{"compound": "Pt1 Sn4", "space_group": "Ccce, orthorhombic", "system": "+1% uniaxial strain parallel to [100]", "method": "LAK", "atomic volume [Å³ per atom]": 25.8, "observed": "unstrained Pt1 Sn4 (Ccce): volume 23.39 Å³/atom (diffraction)"}
{"compound": "Ge1 O2 Sr1", "space_group": "Pmmn, orthorhombic", "method": "r2SCAN", "atomic volume [Å³ per atom]": 19.5}
{"compound": "Pb3 S4 Sn1", "space_group": "C2/c, monoclinic", "method": "r2SCAN", "atomic volume [Å³ per atom]": 26.2}
{"compound": "Mo1 Nb10", "space_group": "C2/m, monoclinic", "system": "at 4 GPa", "method": "r2SCAN", "atomic volume [Å³ per atom]": 17.4}
{"compound": "Ag2 Se3 Ti1", "space_group": "Cmc21, orthorhombic", "method": "PBEsol", "atomic volume [Å³ per atom]": 23.5}
{"compound": "LiBaN", "space_group": "P42/mmc", "method": "PET-OMat-S (machine-learned potential)", "atomic volume [Å³ per atom]": 21.2}
{"compound": "Ba3 Bi1 N1", "space_group": "Pm-3m, cubic", "method": "r²SCAN+rVV10", "atomic volume [Å³ per atom]": 33.5}
{"compound": "Co1 Fe2 Ga1", "space_group": "F-43m, cubic", "method": "PET-OMat (a learned potential that was trained on PBE), at its own relaxed structure and not DFT's", "atomic volume [Å³ per atom]": 11.6, "observed": "Co1 Fe2 Ga1 (Fm-3m): volume 11.99 Å³/atom (diffraction)"}
{"compound": "Al3 Cu2", "space_group": "R-3m, rhombohedral", "method": "r2SCAN", "atomic volume [Å³ per atom]": 13.9}
{"compound": "Cu2 Ge3 Sr3", "space_group": "Cmcm, orthorhombic", "method": "r2SCAN", "atomic volume [Å³ per atom]": 24.6}
{"compound": "FeS", "space_group": "P4/nmm", "system": "+2% uniaxial strain along [100]", "method": "HSE06+D3(BJ)", "atomic volume [Å³ per atom]": 14.7, "observed": "unstrained FeS (P4/nmm): volume 16.98 Å³/atom (diffraction)"}
{"compound": "Al1 Br1 O4 Sb2", "space_group": "P4/mmm, tetragonal", "method": "MACE-MPA-0 (machine-learned potential)", "atomic volume [Å³ per atom]": 15.0}